First-principles data

Pt1 V2 in #69 by r2SCAN => mean Bader basin volume (V) 12.0 Å³, mean Bader basin volume (Pt) 18.2 Å³
Tl2SiS3 in P-1, interstitial Si by r²SCAN+rVV10 with HSE06 band edges (remark: further charges may be stable) => emission width at 300 K (electron capture at charge +2) 0.32 eV
Al1 Mo1 O6 V1 in #102, absolute temperature 600 K by r²SCAN+U => lattice thermal conductivity 3.9 W/(m K), isotopically pure lattice thermal conductivity 3.9 W/(m K), lattice thermal conductivity in 100 nm grains 3.3 W/(m K), lattice thermal diffusivity 1.0 mm²/s, isochoric heat capacity 3.79 MJ/(m³ K), heat capacity weighted anharmonic linewidth percent of frequency 7.8
In2 Rh4 Y1 Zn1 in #123 by r2SCAN => shear modulus 71.7 GPa, Young's modulus 187 GPa, Poisson ratio 0.30, density 10.1 g/cm³, hydrostatic bulk modulus 158 GPa, universal anisotropy index 0.06
Be1 P1 Rb1 in #187 by PBEsol+D3(BJ) => calculated smallest direct gap 0.638 eV
Ga2 La1 Y1 (110) in #123, d_slab = 10.2 Å by PBEsol => work function 3.11 eV
Ge1 O36 Si1 Sr12 Ti10 (10-1) in #10 by r2SCAN => surface energy 1.26 J/m²
Hg3 S1 Te2 in #36 by r²SCAN with spin–orbit coupling (remark: The undoped crystal's own electrons and holes change the coefficient by 10 μV/K or more up to 10¹⁹ per cm³ at 300 K, up to 10²⁰ at 600 K and up to 10²⁰ at 900 K, and the second set's often at heavier doping and lower temperature too. Those values, of which some even have their sign reversed, hang on the gap, and on giving electrons and holes the same relaxation time. r2SCAN usually makes a gap too narrow) => undoped Seebeck coefficient (a, 300 K) -85 μV/K, undoped Seebeck coefficient (a, 600 K) -78 μV/K, undoped Seebeck coefficient (a, 900 K) -75 μV/K, undoped Seebeck coefficient (b, 300 K) -72 μV/K, undoped Seebeck coefficient (b, 600 K) -68 μV/K, undoped Seebeck coefficient (b, 900 K) -64 μV/K
Sr2CuInO3S in P4/nmm, holes by r²SCAN with spin–orbit coupling (remark: The undoped crystal's own electrons and holes change the coefficient by 10 μV/K or more up to 10¹⁸ per cm³ at 900 K, and the second set's often at heavier doping and lower temperature too. Those values hang on the gap, and on giving electrons and holes the same relaxation time. r2SCAN usually makes a gap too narrow. HSE06 gives these bands a gap of 2.00 eV) => Seebeck coefficient at 600 K (doping 1e+18 per cm³) 673 μV/K, Seebeck coefficient at 600 K (doping 1e+19 per cm³) 474 μV/K, Seebeck coefficient at 600 K (doping 1e+20 per cm³) 277 μV/K, Seebeck coefficient at 600 K (doping 1e+21 per cm³) 87 μV/K
Ca3 La2 Pt2 in #12 by r2SCAN => bulk modulus 32 GPa
Al1 As6 In5 (10-10) in #157, d_slab = 12.7 Å by r²SCAN+D3(BJ) => surface ionization energy 5.21 eV
Cu1 Nb1 Ti1 in #129, spin-orbit: if heavy by linear response in r²SCAN => electron-phonon coupling λ 0.67
CdTe (cadmium telluride) in #136 by SOGGA11 => static permittivity 9.2 [observed: CdTe (F-43m): static permittivity 10.31 (0 K, low-frequency capacitance)]
TiRu3P2 in Pmc21 by r2SCAN => permittivity at 633 nm (ε1) 9.4, permittivity at 633 nm (ε2) 35
CdSe (cadmium selenide) in #11, at 1.5 gigapascals by r2SCAN (remark: without LO-TO splitting) => top optical phonon 236 cm⁻¹
C2H5AgN2O5 (glycine silver nitrate) in #14, (010) face, outermost layer 2 O, subsurface H by r²SCAN+rVV10 => surface energy 0.23 J/m²
Al1 Ga3 Sb4 in #215, Sb self-interstitial by r²SCAN+rVV10 with HSE06 band edges => transition level above valence band (+1/0) 0.40 eV, transition level below conduction band (+1/0) 0.66 eV, transition level above valence band (0/-1) 0.64 eV, transition level below conduction band (0/-1) 0.42 eV
Hf1 Mg2 N6 Nb3 in #12 by r2SCAN => states at the Fermi level per eV per atom of its element (Hf 5d) 0.17, states at the Fermi level per eV per atom of its element (Nb 4d) 0.78, states at the Fermi level per eV per atom of its element (N 2p) 0.13
Ca4Zr3TaN8 in R-3m, O substituting for N (next to 3 Ca and 3 Zr), 1 in 16 by PBEsol => density of states within about 0.4 eV of the Fermi level 0.165 states/eV per atom
rhombohedral ZnTiO3(10-14)/tetragonal Ba2HfS4(001) heterojunction by r²SCAN+rVV10 with HSE06 band edges => valence offset (film less substrate) -2.02 eV, conduction offset (film less substrate) 1.11 eV
BaB4O7 in Pnma by r2SCAN => isochoric specific heat at 298 K 0.537 J/(g K)
Sb1 Ti2 V1 in #131 by r2SCAN => field gradient Vzz (Ti) 0.41 ×10²¹ V/m², field gradient's asymmetry (Ti) 0.60, quadrupole coupling size (Ti) 2.42 MHz, highest NQR line (Ti) 0.499 MHz, field gradient Vzz (V) -1.84 ×10²¹ V/m², field gradient's asymmetry (V) 0.00
BaLiBi in P63/mmc, +5.4% shear strain between [0001] and [1-100] by r2SCAN (remark: doubtful) => mean electron mass 0.37 electron masses
Ni1 Pt2 W1 in #119 by HSE06 (remark: without LO-TO splitting) => top optical phonon 218 cm⁻¹